With r2SCAN meta-GGA, we obtain for Gd2YAl3Si2O10N2 (space group I4_1/a) a crystal density of 5.56 g cm⁻³, an energy relative to the most stable decomposition products of 61 meV atom⁻¹ and an atomisation energy per atom of 6.62 eV per atom.
With r2SCAN meta-GGA, we obtain for GdMoO4F (space group P2_1/c) (T = 600 K) a median MFP of heat-carrying phonons of 8.0 nm, a median phonon group velocity (heat-carrying modes) of 2.4 km s⁻¹ and a median phonon scattering time for heat-carrying modes of 3.1 ps.
With r2SCAN meta-GGA, we obtain for BaZn2Ge2 (space group I4/mmm) an absolute value of the nuclear quadrupole coupling constant of zinc of 6.73 MHz, a highest Zn NQR frequency of 2.02 MHz, an EFG tensor eigenvalue Vzz for Ge of -12.9 ×10²¹ V/m², a quadrupole asymmetry parameter for germanium of 0.00, an absolute value of the nuclear quadrupole coupling constant of germanium of 61.3 MHz and a highest Ge NQR frequency of 10.2 MHz.
With DFT (PBEsol), we obtain for Mn3Co2Ni7 (space group Pmmm) (uniaxial strain ∥ [100]: -1.5%) a cell length a of 3.414 Å, a unit cell dimension b of 3.524 Å, a length of lattice vector c of 10.58 Å, a crystal density of 9.053 g cm⁻³, an average nearest-neighbor distance of 2.448 Å and a shortest Co–neighbor distance in the first coordination shell of 2.439 Å.
With r2SCAN meta-GGA, we obtain for PrOs4B4 (space group P4_2/n) an interband ε2 at 3 eV of 19 and an interband ε2 at 5 eV of 12.
Calculations on LaYCo4 (space group Pmmm) with r2SCAN meta-GGA (remark: metallic, and in good metals electrons carry most of the heat) yield a bulk-to-shear modulus ratio of 2.29, a longitudinal elastic wave velocity (vl) of 4.69 km s⁻¹, a transverse elastic wave velocity vt of 2.46 km s⁻¹, an average acoustic velocity of 2.75 km s⁻¹, a Debye temperature of 309 K and a minimum lattice contribution to the thermal conductivity of 0.76 W m-1 K-1.
With r2SCAN meta-GGA, we obtain for RbGaMo2O8 (space group P-3m1) a me* (∥ ab) of 3.0 m_0 and a me* along c of 20 m_0.
Calculations on Ga2Al2P3Sb (space group C2) (at 3 gigapascals) with DFT (PBEsol) yield a lowest zone-center optical phonon frequency (negative if imaginary) of 81.65 cm-1.
Calculations on U2Re3Si5 (space group P4/mnc) with r2SCAN meta-GGA yield an E_form of -0.50 eV per atom.
Calculations on Cu2SiO3 (space group Cmc21) with PET-OMAD-S (machine-learned potential) (remark: doubtful; without LO-TO splitting) yield a highest Γ-point phonon frequency of 1155 cm-1.
With PET-OMat-S (machine-learned potential), we obtain for ZrZnBi (space group I4/mmm) (remark: without LO-TO splitting) a highest Γ-point phonon frequency of 217 cm-1.
Calculations on SrGaGe (space group P3m1) with r2SCAN meta-GGA yield a K0 of 50 GPa.
Calculations on ScCrO4 (space group Cmm2) with r²SCAN+U yield a calculated direct band gap of 0.31 eV.
With HSE06 hybrid DFT, we obtain for K6LiFe24S26Cl (space group Pmm2) a calculated direct band gap of 1.54 eV.
With r2SCAN meta-GGA, we obtain for Ba4CuN3 (space group P2/c) a mean atomic volume of 24.1 Å³/atom.
With r²SCAN+rVV10, we obtain for C4H8ClN3O (space group P2_1/c) a mean atomic volume of 9.4 Å³/atom. In the lab, it shows a volume of 9.70 Å³/atom (120 K, diffraction).
Calculations on the (10-11) surface of Cu3NbTe3Se (space group R3m) (top layer half a layer of Cu, then Te and, on the other side, top layer half a layer of Cu, then 2 Te) with r²SCAN+rVV10 yield an average surface formation energy of 0.57 J m⁻² and an average isotropic surface stress (positive = tensile) of 0.0 N/m.
Calculations on CdSbP (space group Pna2_1) with r²SCAN+rVV10 yield a crystal density of 5.12 g cm⁻³, an energy relative to the most stable decomposition products of 90 meV atom⁻¹ and an atomisation energy per atom of 2.58 eV per atom.
With r2SCAN meta-GGA, we obtain for KIrO3 (space group Pn-3) a D(EF) with spin-orbit interaction of 0.42 per eV per atom and an atomisation energy per atom including spin-orbit effects of 4.40 eV per atom.
With r²SCAN+rVV10 with HSE06 band edges, we obtain for the Ag(100)/ML MoSe2 contact (remark: this method failed a lab check: a barrier's change between two contacts, against spectra) a φBn of 0.521 eV and a φBp of 1.284 eV.
Calculations on YMoN3 (space group Ama2) with r²SCAN with spin–orbit coupling (remark: The undoped crystal's own electrons and holes change the coefficient by 10 μV/K or more up to 10¹⁸ per cm³ at 900 K, and the second set's often at heavier doping and lower temperature too. Those values hang on the gap, and on giving electrons and holes the same relaxation time. r2SCAN usually makes a gap too narrow. HSE06 gives these bands a gap of 1.98 eV) yield a Sa (undoped, 600 K) of 224 μV K⁻¹, a Sa (undoped, 900 K) of 144 μV K⁻¹, an intrinsic b-axis thermopower at 600 K of 1085 μV K⁻¹, an intrinsic b-axis thermopower at 900 K of 681 μV K⁻¹, a thermoelectric power of the undoped crystal parallel to the c axis at 600 K of -1106 μV K⁻¹ and a thermoelectric power of the undoped crystal parallel to the c axis at 900 K of -778 μV K⁻¹.
Calculations on a two-dimensional crystal of La2PbI2 (space group P-3m1) (1-layer-thick film) with r²SCAN+D3(BJ) yield an energy of cleavage of 0.20 J m⁻².
Calculations on p-type transport in NbIrGe (space group Pnma) with r²SCAN with spin–orbit coupling (remark: The undoped crystal's own electrons and holes change the coefficient by 10 μV/K or more up to 10²¹ per cm³ at 300 K, up to 10²¹ at 600 K and up to 10²¹ at 900 K, and the second set's often at heavier doping and lower temperature too. Those values, of which some even have their sign reversed, hang on the overlap, and on giving electrons and holes the same relaxation time) yield a Seebeck coefficient at 600 K and a carrier concentration of 1e+18 cm⁻³ of -1 μV K⁻¹, a Seebeck coefficient at 600 K and a carrier concentration of 1e+19 cm⁻³ of -1 μV K⁻¹, a Seebeck coefficient at 600 K and a carrier concentration of 1e+20 cm⁻³ of -1 μV K⁻¹ and a Seebeck coefficient at 600 K and a carrier concentration of 1e+21 cm⁻³ of 4 μV K⁻¹.
With r2SCAN meta-GGA, we obtain for V2O3(SO4)2 (space group P21/c) a C44 of 44.2 GPa, a C55 of 28.7 GPa, a C66 of 30.8 GPa, a C15 of 12.1 GPa, a C25 of 7.4 GPa and a C35 of 10.1 GPa.
Calculations on Mg3CuAu2 (space group Cmmm) with r2SCAN meta-GGA yield a perceptual lightness L* of 94, an a* of -1, a CIELAB b* (+ yellow, − blue) of 1 and a CIELAB chroma of 1.
Calculations on K2WCl4I2 (space group I4/mmm) with r2SCAN meta-GGA yield an electronic DOS in a window of about ±0.2 eV centered on the Fermi energy of 1.072 states/eV per atom.
Calculations on Sc4P3S (space group Cmmm) with r2SCAN meta-GGA yield a ρλ along the worst axis of 22.2 ×10⁻¹⁶ Ω m².
With r²SCAN with spin–orbit coupling, we obtain for SrZrGeO5 (space group C2/c) a SOC-corrected r2SCAN band gap of 4.35 eV.
Calculations on Co substituting for Ni (site 2 of 3) in Ba6Ni5O15 (space group R32) (1 in 5) with HSE06 hybrid DFT yield a calculated HOMO-LUMO energy gap ΔEHL of 1.726 eV, a total spin moment ms of the cell of 3 Bohr magnetons and a max. atomic spin moment ms of 1.884 Bohr magnetons.
With HSE06 hybrid DFT, we obtain for TlSrIO6 (space group P312) a calculated direct band gap of 3.33 eV, a calculated band gap with SOC of 3.26 eV and a calculated smallest direct gap including spin–orbit coupling (SOC) of 3.32 eV.
Calculations on Ba substituting for Cs in Cs2AsBr5 (space group I4mm) (1 in 8) with r2SCAN meta-GGA yield a substitutional energy of -0.61 eV.
Calculations on Ta2Ni3Ir3 (space group Pmmm) with r2SCAN meta-GGA yield a C11 of 440 GPa, a C12 of 239 GPa, a C13 of 215 GPa, a C22 of 438 GPa, a C23 of 204 GPa and a C33 of 416 GPa.